First-principles data

formula & space group & system & theory & result & measured \\
\hline
alpha-MoSi2 & I4/mmm & - & OFR2 & lattice constant a 3.198 Å; lattice constant c 7.810 Å & a = 3.2, c = 7.88 Å (tetragonal) \\
Mg2TiTaN4 & P2/m & - & DFT-r2SCAN & lattice constant a 5.253 Å; lattice constant b 3.037 Å; lattice constant c 5.358 Å; density 6.852 g/cm³; mean distance to the nearest neighbour 2.138 Å; β of the conventional cell 109.0 ° & - \\
beta1-Cu3Al & - & biaxially strained by -1% in the (111) plane & DFT-r2SCAN & lattice constant a 5.753 Å; density 7.593 g/cm³; mean distance to the nearest neighbour 2.483 Å; shortest distance from Cu to its first shell of neighbours 2.483 Å; longest distance from Cu to its first shell of neighbours 2.516 Å; strain normal to the (111) plane 0.470 % & unstrained Cu3Al (β1, Fm-3m): a = 5.84 Å (unstable phase, about 300 C) \\
ordered Cs2.5K0.5As & P-6m2 & - & DFT-r2SCAN & lattice constant a 6.160 Å; lattice constant c 11.40 Å; density 3.782 g/cm³; mean distance to the nearest neighbour 3.675 Å; mean distance from As to its 11 nearest neighbours 3.861 Å & - \\
InSb2Te & P-1 & - & DFT-PBEsol & lattice constant a 4.288 Å; lattice constant b 6.924 Å; lattice constant c 9.004 Å; density 6.858 g/cm³; mean distance to the nearest neighbour 2.930 Å; mean distance from Sb to its 6 nearest neighbours 3.097 Å & - \\
MgZr3O & Pm-3m & - & DFT-r2SCAN & lattice constant a 4.506 Å; density 5.699 g/cm³; mean distance to the nearest neighbour 2.440 Å; mean distance from Mg to its 12 nearest neighbours 3.186 Å & - \\
La5Ir2O12 & C2/m & - & DFT-r2SCAN & lattice constant a 12.87 Å; lattice constant b 6.214 Å; lattice constant c 7.653 Å & - \\
Li2ScMnSe4 & P2/m & As on the Se site (next to 3 Li, 2 Mn and 1 Sc), substituted fraction x = 1/16 & DFT-PBEsol & lattice constant a 6.419 Å; lattice constant b 3.733 Å; lattice constant c 6.648 Å; mean distance from the doped site to its 6 nearest neighbours 2.668 Å; change in volume per atom -0.354 % & - \\
Nb4NiInC2 & P-6m2 & Fe substituting for Ni, 1 in 4 & DFT-r2SCAN & lattice constant a 3.138 Å; lattice constant c 13.70 Å; mean distance from the doped site to its 6 nearest neighbours 2.658 Å; change in volume per atom 0.329 % & - \\
HfNb2MoC4 & C2/m & - & DFT-r2SCAN & lattice constant a 10.50 Å; lattice constant b 3.166 Å; lattice constant c 5.513 Å; density 9.354 g/cm³; mean distance to the nearest neighbour 2.214 Å; β of the conventional cell 100.0 ° & - \\
Nb2PtCo3 & R-3m & uniaxial [1-100] strain of +1% & DFT-r2SCAN & lattice constant a 4.806 Å; lattice constant c 12.22 Å; density 11.44 g/cm³; mean distance to the nearest neighbour 2.532 Å; shortest distance from Nb to its first shell of neighbours 2.782 Å; longest distance from Nb to its first shell of neighbours 3.039 Å & - \\
HfZrSnS6 & R3 & P = 1 GPa & r²SCAN+D3(BJ) & lattice constant a 6.315 Å; lattice constant c 17.37 Å; density 4.822 g/cm³; mean distance to the nearest neighbour 2.548 Å; shortest distance from Sn to its first shell of neighbours 2.562 Å; longest distance from Sn to its first shell of neighbours 2.562 Å & - \\
CsYIn2Cl6 & R3 & - & DFT-PBEsol & lattice constant a 7.776 Å; lattice constant c 19.96 Å; density 3.165 g/cm³; mean distance to the nearest neighbour 2.788 Å; mean distance from Cl to its nearest neighbour 2.635 Å & - \\
Zr3GeO8 & I-42m & Be substituting for Ge, 1 in 4 & DFT-r2SCAN & lattice constant a 5.015 Å; lattice constant c 10.43 Å; mean distance from the doped site to its 4 nearest neighbours 1.678 Å; change in volume per atom -0.607 % & - \\
La2Rh2PdSn3 & Amm2 & +2% biaxial strain in the (001) plane & DFT-r2SCAN & lattice constant a 4.626 Å; lattice constant b 4.445 Å; lattice constant c 18.66 Å; density 8.188 g/cm³; mean distance to the nearest neighbour 2.815 Å; shortest distance from La to its first shell of neighbours 3.371 Å & - \\
SrAgIn & Imm2 & biaxially strained by -1.5% in the (001) plane & DFT-r2SCAN & lattice constant a 4.901 Å; lattice constant b 7.876 Å; lattice constant c 8.439 Å; density 6.327 g/cm³; mean distance to the nearest neighbour 3.033 Å; shortest distance from Ag to its first shell of neighbours 2.851 Å & SrAgIn (Imm2): a = 4.959, b = 7.947, c = 8.519 Å (X-ray diffraction, on the paper's own axes) \\